According to r2SCAN meta-GGA, BaMg2P2 in I4/mmm has a V/N of 24.1 Å³/atom. According to DFT-LDA, AgSn2Sb in R-3m (-1% biaxial strain in the (0001) plane) has a V/N of 24.9 Å³/atom. According to r2SCAN+rVV10, PuSmSbI2 in P3m1 has a V/N of 36.2 Å³/atom. At the PET-MAD-S 1.6 (machine-learned potential) level, Al2NbVO8 in F-43m (1 + 1 superlattice) shows a V/N of 11.6 Å³/atom. According to PET-OMat-S (machine-learned potential), Zr3N4 in Fd-3m has a V/N of 13.7 Å³/atom. In the lab, Zr3N4 (I-43d) shows a volume of 10.94 Å³/atom (diffraction). According to DFT (PBEsol), Pb2Cd2SSe3 in Cm (at 1.5 GPa) has a V/N of 23.9 Å³/atom. At the r2SCAN meta-GGA level, Al4Ir in C2/m shows a V/N of 16.4 Å³/atom. According to PET-OMat-S (machine-learned potential), Ga8As7N in P3m1 has a V/N of 21.9 Å³/atom.